Crystal	Space group	Case	Method	Result	experiment
Ag2IrRh	P3m1, no. 156	-	r2SCAN	elastic stiffness constant C13 105.3 GPa; elastic stiffness constant C33 265.2 GPa; elastic stiffness constant C44 39.17 GPa; direction-averaged Drude plasma frequency 5.827 eV; unscreened plasma energy in the basal plane 6.265 eV; c-axis unscreened plasma energy 4.834 eV	-
GaInN2	P3m1, no. 156	+1.2% equibiaxial strain in (0001)	PBEsol	elastic stiffness constant C13 88.05 GPa; elastic stiffness constant C33 287.6 GPa; elastic stiffness constant C44 61.66 GPa; total energy per atom referenced to zero strain 3.077 meV per atom; mean in-plane stress σ∥ (positive = tensile) 3.467 GPa; Poisson's ratio (Hill) 0.290	-
AlB2-type B2Lu	-	-	PBEsol	elastic stiffness constant C13 81.91 GPa; elastic stiffness constant C33 364.6 GPa; elastic stiffness constant C44 189.1 GPa; Poisson's ratio (Hill) 0.129; speed of sound (longitudinal, polycrystalline) 6.601 km/s; transverse elastic wave velocity in the polycrystal 4.307 km/s	-
Mo2PSi	P-6m2, no. 187	-	r2SCAN	elastic stiffness constant C13 173.4 GPa; elastic stiffness constant C33 443.2 GPa; elastic stiffness constant C44 184.1 GPa; direction-averaged Drude plasma frequency 4.439 eV; unscreened plasma energy in the basal plane 4.486 eV; c-axis unscreened plasma energy 4.343 eV	-
HfSiW	P3m1, no. 156	-	r2SCAN	elastic stiffness constant C13 140.9 GPa; elastic stiffness constant C33 259.6 GPa; elastic stiffness constant C44 88.95 GPa; Poisson's ratio (Hill) 0.402; speed of sound (longitudinal, polycrystalline) 4.120 km/s; transverse elastic wave velocity in the polycrystal 1.665 km/s	-
AsMo2P	P-6m2, no. 187	-	r2SCAN	elastic stiffness constant C13 150.4 GPa; elastic stiffness constant C33 458.9 GPa; elastic stiffness constant C44 165.6 GPa; Poisson's ratio (Hill) 0.245; speed of sound (longitudinal, polycrystalline) 6.899 km/s; transverse elastic wave velocity in the polycrystal 4.010 km/s	-
YAlN2	P3m1	-	PBEsol	elastic stiffness constant C13 113.8 GPa; elastic stiffness constant C33 203.6 GPa; elastic stiffness constant C44 35.06 GPa; Poisson's ratio (Hill) 0.361; speed of sound (longitudinal, polycrystalline) 6.772 km/s; transverse elastic wave velocity in the polycrystal 3.159 km/s	-
AlBPSb	P3m1, no. 156	-	PBEsol	elastic stiffness constant C13 33.85 GPa; elastic stiffness constant C33 224.1 GPa; elastic stiffness constant C44 40.94 GPa; Poisson's ratio (Hill) 0.237; Vickers hardness HV from an empirical formula 8.755 GPa; speed of sound (longitudinal, polycrystalline) 6.415 km/s	-
C2NbTa	P-3m1, no. 164	-	PBEsol	elastic stiffness constant C13 192.8 GPa; elastic stiffness constant C33 654.4 GPa; elastic stiffness constant C44 140.2 GPa; direction-averaged Drude plasma frequency 4.731 eV; unscreened plasma energy in the basal plane 4.348 eV; c-axis unscreened plasma energy 5.414 eV	-
Al2BInN4	P-42m, no. 111	uniaxial strain ∥ [001]: -2%	PBEsol	elastic stiffness constant C13 166.2 GPa; elastic stiffness constant C33 295.7 GPa; elastic stiffness constant C44 158.5 GPa; total energy per atom referenced to zero strain 2.658 meV per atom; uniaxial stress σ (positive in tension) -3.942 GPa; Poisson's ratio (Hill) 0.269	-
H2Ti	I4/mmm, no. 139	lattice parameters set to HfH2 values	LDA	elastic stiffness constant C13 29.57 GPa; elastic stiffness constant C33 113.8 GPa; elastic stiffness constant C44 33.20 GPa; Poisson's ratio (Hill) 0.244; speed of sound (longitudinal, polycrystalline) 5.922 km/s; transverse elastic wave velocity in the polycrystal 3.445 km/s	-
Lu	P63/mmc	at 1 GPa	PBEsol	elastic stiffness constant C13 26.49 GPa; elastic stiffness constant C33 108.2 GPa; elastic stiffness constant C44 35.78 GPa; Poisson's ratio (Hill) 0.222; speed of sound (longitudinal, polycrystalline) 3.107 km/s; transverse elastic wave velocity in the polycrystal 1.857 km/s	Lu (P63/mmc) at ambient pressure: C33 80.9 GPa (295 K, measured values compiled by Hearmon), C44 26.8 GPa (single crystal), Poisson's ratio 0.261 (polycrystal, 295 K), longitudinal speed of sound 2.765 km/s (293 K), transverse speed of sound 1.574 km/s (293 K); Lu (hcp, P63/mmc) at ambient pressure: C13 28 GPa (single crystal, 300 K)
LaI	P63/mmc	-	PBEsol	elastic stiffness constant C13 38.91 GPa; elastic stiffness constant C33 93.12 GPa; elastic stiffness constant C44 57.23 GPa; Poisson's ratio (Hill) 0.220; speed of sound (longitudinal, polycrystalline) 3.762 km/s; transverse elastic wave velocity in the polycrystal 2.253 km/s	-
ScB2	P6/mmm	on the lattice of YB2	PBEsol	elastic stiffness constant C13 -5.60 GPa; elastic stiffness constant C33 210.2 GPa; elastic stiffness constant C44 102.2 GPa; Poisson's ratio (Hill) 0.028; speed of sound (longitudinal, polycrystalline) 9.139 km/s; transverse elastic wave velocity in the polycrystal 6.369 km/s	-
C2GeSi	R3m, no. 160	+1.6% equibiaxial strain in (0001)	PBEsol	elastic stiffness constant C13 34.00 GPa; elastic stiffness constant C33 440.3 GPa; elastic stiffness constant C44 109.1 GPa; total energy per atom referenced to zero strain 8.564 meV per atom; mean in-plane stress σ∥ (positive = tensile) 7.347 GPa; Poisson's ratio (Hill) 0.157	-
Mo2PtW	P4/mmm, no. 123	-	r2SCAN	elastic stiffness constant C13 248.0 GPa; elastic stiffness constant C33 372.0 GPa; elastic stiffness constant C44 187.8 GPa; direction-averaged Drude plasma frequency 7.544 eV; unscreened plasma energy in the basal plane 7.378 eV; c-axis unscreened plasma energy 7.866 eV	-
TiTaGe2	P4mm	-	PBEsol	elastic stiffness constant C13 97.03 GPa; elastic stiffness constant C33 360.3 GPa; elastic stiffness constant C44 64.64 GPa; direction-averaged Drude plasma frequency 5.389 eV; unscreened plasma energy in the basal plane 5.954 eV; c-axis unscreened plasma energy 4.025 eV	-
AuTa	P4/mmm, no. 123	-	PBEsol	elastic stiffness constant C13 186.8 GPa; elastic stiffness constant C33 309.5 GPa; elastic stiffness constant C44 131.0 GPa; Poisson's ratio (Hill) 0.334; speed of sound (longitudinal, polycrystalline) 4.216 km/s; transverse elastic wave velocity in the polycrystal 2.106 km/s	-
MoW2	I4/mmm, no. 139	-	PBEsol	elastic stiffness constant C13 201.5 GPa; elastic stiffness constant C33 532.1 GPa; elastic stiffness constant C44 135.7 GPa; Poisson's ratio (Hill) 0.297; speed of sound (longitudinal, polycrystalline) 5.547 km/s; transverse elastic wave velocity in the polycrystal 2.982 km/s	-
AlBi2O6Sc	R3, no. 146	-	r2SCAN	elastic stiffness constant C13 37.39 GPa; elastic stiffness constant C33 167.8 GPa; elastic stiffness constant C44 43.98 GPa	-
rutile O2Sn	-	-0.8% equibiaxial strain in (001)	PBEsol	elastic stiffness constant C13 151.9 GPa; elastic stiffness constant C33 403.9 GPa; elastic stiffness constant C44 92.07 GPa; total energy per atom referenced to zero strain 1.557 meV per atom; mean in-plane stress σ∥ (positive = tensile) -2.369 GPa; Poisson's ratio (Hill) 0.310	unstrained O2Sn (P42/mnm): C13 155.5 GPa (single crystal), C44 103.1 GPa (single crystal, 300 K), Poisson's ratio 0.291 (polycrystal, 293 K); unstrained O2Sn (cassiterite (rutile structure), P42/mnm): C33 449.6 GPa (298 K)
AgAlCu	P3m1, no. 156	-	LDA	elastic stiffness constant C13 89.26 GPa; elastic stiffness constant C33 233.2 GPa; elastic stiffness constant C44 39.76 GPa; Poisson's ratio (Hill) 0.359; speed of sound (longitudinal, polycrystalline) 4.881 km/s; transverse elastic wave velocity in the polycrystal 2.291 km/s	-
CMoNNb	P3m1, no. 156	-	PBEsol	elastic stiffness constant C13 191.1 GPa; elastic stiffness constant C33 795.8 GPa; elastic stiffness constant C44 273.2 GPa; direction-averaged Drude plasma frequency 3.497 eV; unscreened plasma energy in the basal plane 3.637 eV; c-axis unscreened plasma energy 3.198 eV	-
MoRu2Al	P4/mmm	-	PBEsol	elastic stiffness constant C13 210.1 GPa; elastic stiffness constant C33 388.9 GPa; elastic stiffness constant C44 126.5 GPa; direction-averaged Drude plasma frequency 4.729 eV; unscreened plasma energy in the basal plane 4.313 eV; c-axis unscreened plasma energy 5.468 eV	-